First-principles data

formula & symmetry & theory & directionally averaged linear coefficient of thermal expansion (CTE) at 300 K [×10⁻⁶ K⁻¹] & mean Gruneisen parameter ⟨γ⟩ (300 K) & constant-pressure heat capacity at 300 K [J/(mol K)] & entropy at 298.15 K [J/(mol K)] & observed \\
\hline
rock-salt RbI & Fm-3m & DFT-PBEsol & 42.02 & 1.646 & 52.64 & 118.28 & linear thermal expansion coefficient 39.7 10⁻⁶/K (NaCl structure, 298 K, X-ray camera), Grüneisen parameter 1.41 (298.15 K, thermodynamic), heat capacity 53.2 J/(mol K) (298 K), standard entropy 28.21 cal/(mol K) (298 K) \\
CsCl-type LiAg & Pm-3m & PET-OMAD-S (machine-learned potential) & 34.06 & 1.992 & 47.16 & 67.12 & - \\